Formula	Space group	measured	Functional	Remark	Result
tetragonal dimanganese antimonide	-	ordered moment 2.13 μB (Cu2Sb type, for Mn, Mn I site)	vdW-DF-cx	-	spin moment of Mn 3.14 μB
BaMn2As2	I4/mmm	ordered moment 3.88 μB (tetragonal ThCr2Si2-type, for Mn, 10 K, neutron powder diffraction)	rev-vdW-DF2	-	spin moment of Mn 3.26 μB
alpha-manganese sulfide	-	ordered moment 5 μB (α, for Mn, 4.2 K)	hybrid DFT (HSE06)	-	spin moment of Mn 4.43 μB
spinel MnCr2S4	Fd-3m	ordered moment 4.7 μB (powder, for Mn, 4.2 K, neutron diffraction), ordered moment 3 μB (powder, for Cr, 4.2 K, neutron diffraction)	r²SCAN+D3	D3 may have made this false	spin moment of Mn 4.10 μB; spin moment of Cr 2.77 μB
C14 ScMn2	#194	-	hybrid DFT (HSE06)	-	spin moment of Mn 4.20 μB